DFT results

| Crystal | Space group | Case | Method | Remark | Highest-frequency Γ mode without LO–TO splitting [cm-1] | experiment |
|---|---|---|---|---|---|---|
| orthorhombic Ag3Sn | - | - | DFT (r2SCAN) | without LO-TO splitting | 154 | - |
| Ba3Nb2O7 | I4/mmm | - | DFT (r2SCAN) | without LO-TO splitting | 528 | - |
| Ba2FeUO6 | Fm-3m | - | r2SCAN+U | without LO-TO splitting | 740 | - |
| MgCd3O4 | P-4m2 | - | DFT (r2SCAN) | without LO-TO splitting | 545 | - |
| Cu2ScTe4Y | P2/m | - | r2SCAN+rVV10 | without LO-TO splitting | 226 | - |
| Rh5Ta3 | Cmmm | (001) in-plane biaxial strain of -0.8% | MACE-MPA-0 (machine-learned potential) | without LO-TO splitting | 208 | - |
| ClCsF2 | C2/m | - | DFT (PBEsol) | without LO-TO splitting | 456 | - |
| CuHfIn | P63mc | - | DFT (PBEsol) | without LO-TO splitting | 219 | - |
| CaCrLa2O6 | P-1 | - | r2SCAN+U | without LO-TO splitting | 694 | - |
| Sc4GaN5 | R-3m | - | DFT (PBEsol) | without LO-TO splitting | 661 | - |
| CaFeSn2O6 | P42/nmc | - | r2SCAN+U | without LO-TO splitting | 713 | - |
| Cu3Au-type HfRh3 | - | - | DFT (r2SCAN) | without LO-TO splitting | 207 | - |
| InZnZr2 | P4/mmm | - | hybrid DFT (HSE06) | without LO-TO splitting | 194 | - |
| ordered Si0.5Ge0.5 | P3m1 | - | DFT (r2SCAN) | without LO-TO splitting | 415 | Si0.5Ge0.5 (diamond-type random alloy, Fd-3m): highest zone-centre phonon = 490 cm⁻¹ (film, 300 K, Raman scattering) |
| C5Ti2W3 | Amm2 | - | MACE-MPA-0 (machine-learned potential) | without LO-TO splitting | 625 | - |
| Ag3AsO4 (trisilver arsenate) | C2/c | - | DFT (r2SCAN) | without LO-TO splitting | 803 | - |